{"compound": "Rh2PtIn", "space_group": "I-4m2", "method": "r2SCAN + spin-orbit coupling", "MAE density [MJ/m³]": -6.32, "anisotropy energy E_ani [meV per magnetic atom]": -1.2, "spin magnetization [T]": 0.23}
{"compound": "Ba3Fe2TiO9", "space_group": "P6_3mc", "method": "r2SCAN + spin-orbit coupling", "MAE density [MJ/m³]": -0.13, "anisotropy energy E_ani [meV per magnetic atom]": -0.081}
{"compound": "Zr2CrNiIr2Al2", "space_group": "P-4m2", "method": "r2SCAN + spin-orbit coupling", "MAE density [MJ/m³]": 2.39, "anisotropy energy E_ani [meV per magnetic atom]": 0.93, "spin magnetization [T]": 0.19}
{"compound": "Mn2Pd2PtAu2", "space_group": "C2/m", "method": "r2SCAN + spin-orbit coupling", "MAE density [MJ/m³]": 1.51, "anisotropy energy E_ani [meV per magnetic atom]": 0.52}
{"compound": "Ti5CoSb2", "space_group": "I4/mcm", "method": "r2SCAN + spin-orbit coupling", "MAE density [MJ/m³]": -0.58, "anisotropy energy E_ani [meV per magnetic atom]": -0.50, "spin magnetization [T]": 0.23}
{"compound": "La6MnSb2", "space_group": "P-62m", "method": "r2SCAN + spin-orbit coupling", "MAE density [MJ/m³]": -0.080, "anisotropy energy E_ani [meV per magnetic atom]": -0.15}
{"compound": "Hf3Fe2Co7", "space_group": "R-3m", "method": "r2SCAN + spin-orbit coupling", "MAE density [MJ/m³]": 0.55, "anisotropy energy E_ani [meV per magnetic atom]": 0.061, "μ₀H_a [T]": 1.4, "magnetic hardness parameter √(K/(μ₀M_s²))": 0.86, "theoretical maximum energy product [kJ/m³]": 184, "spin magnetization [T]": 0.96}
{"compound": "SrRh2F11", "space_group": "I4/mcm", "method": "r2SCAN + spin-orbit coupling", "MAE density [MJ/m³]": 5.10, "anisotropy energy E_ani [meV per magnetic atom]": 3.4, "spin magnetization [T]": 0.16}
{"compound": "Mg2Mn3O8", "space_group": "R-3m", "method": "r2SCAN + spin-orbit coupling", "MAE density [MJ/m³]": 0.12, "anisotropy energy E_ani [meV per magnetic atom]": 0.034, "spin magnetization [T]": 0.79}
{"compound": "Sr4As2N", "space_group": "I4/mmm", "method": "r2SCAN + spin-orbit coupling", "MAE density [MJ/m³]": 0.11, "anisotropy energy E_ani [meV per magnetic atom]": 0.14}
{"compound": "Ba2MnZn2As2O2", "space_group": "I4/mmm", "method": "r2SCAN + spin-orbit coupling", "MAE density [MJ/m³]": -0.12, "anisotropy energy E_ani [meV per magnetic atom]": -0.13}
{"compound": "TiV4Si3", "space_group": "I4/mcm", "method": "r2SCAN + spin-orbit coupling", "MAE density [MJ/m³]": 0.10, "anisotropy energy E_ani [meV per magnetic atom]": 0.017}
{"compound": "D019 Fe3Ge", "method": "r2SCAN + spin-orbit coupling", "MAE density [MJ/m³]": -1.10, "anisotropy energy E_ani [meV per magnetic atom]": -0.11, "spin magnetization [T]": 1.82, "observed": "saturation moment per atom = 1.637 μB (hexagonal DO19, 5 K, VSM magnetometry)"}
{"compound": "Co3InSn2", "space_group": "P6/mmm", "method": "r2SCAN + spin-orbit coupling", "MAE density [MJ/m³]": 0.95, "anisotropy energy E_ani [meV per magnetic atom]": 0.20}
{"compound": "V2Rh3Pt3", "space_group": "P-6m2", "method": "r2SCAN + spin-orbit coupling", "MAE density [MJ/m³]": 1.49, "anisotropy energy E_ani [meV per magnetic atom]": 1.0}
{"compound": "CsMnThS3", "space_group": "Cmcm", "method": "r2SCAN + spin-orbit coupling", "MAE density [MJ/m³]": 0.29, "anisotropy energy E_ani [meV per magnetic atom]": 0.30, "μ₀H_a [T]": 2.6, "magnetic hardness parameter √(K/(μ₀M_s²))": 2.16, "theoretical maximum energy product [kJ/m³]": 15, "spin magnetization [T]": 0.28}
{"compound": "Ni5Zn", "space_group": "Pmmn", "method": "r2SCAN + spin-orbit coupling", "MAE density [MJ/m³]": 0.31, "anisotropy energy E_ani [meV per magnetic atom]": 0.026, "μ₀H_a [T]": 1.7, "magnetic hardness parameter √(K/(μ₀M_s²))": 1.35, "theoretical maximum energy product [kJ/m³]": 43, "spin magnetization [T]": 0.47}
{"compound": "YCrMnSi2", "space_group": "I-4m2", "method": "r2SCAN + spin-orbit coupling", "MAE density [MJ/m³]": 0.29, "anisotropy energy E_ani [meV per magnetic atom]": 0.076}
{"compound": "CaCo4O8", "space_group": "C2/m", "method": "r2SCAN + spin-orbit coupling", "MAE density [MJ/m³]": 0.029, "anisotropy energy E_ani [meV per magnetic atom]": 0.011}
{"compound": "Cr2Pd6Pt", "space_group": "Fmmm", "method": "r2SCAN + spin-orbit coupling", "MAE density [MJ/m³]": 0.81, "anisotropy energy E_ani [meV per magnetic atom]": 0.34}
{"compound": "VCr2Ir3", "space_group": "Cmmm", "method": "r2SCAN + spin-orbit coupling", "MAE density [MJ/m³]": 10.7, "anisotropy energy E_ani [meV per magnetic atom]": 2.7}
{"compound": "CaMnPtGe2", "space_group": "I-4m2", "method": "r2SCAN + spin-orbit coupling", "MAE density [MJ/m³]": 1.63, "anisotropy energy E_ani [meV per magnetic atom]": 0.94}
{"compound": "BaMnF4", "space_group": "I4/mcm", "method": "r2SCAN + spin-orbit coupling", "MAE density [MJ/m³]": 0.10, "anisotropy energy E_ani [meV per magnetic atom]": 0.063}
{"compound": "Zr4Co3Ir", "space_group": "Pmmm", "method": "r2SCAN + spin-orbit coupling", "MAE density [MJ/m³]": 1.09, "anisotropy energy E_ani [meV per magnetic atom]": 0.31, "μ₀H_a [T]": 8.4, "magnetic hardness parameter √(K/(μ₀M_s²))": 3.59, "theoretical maximum energy product [kJ/m³]": 21, "spin magnetization [T]": 0.33}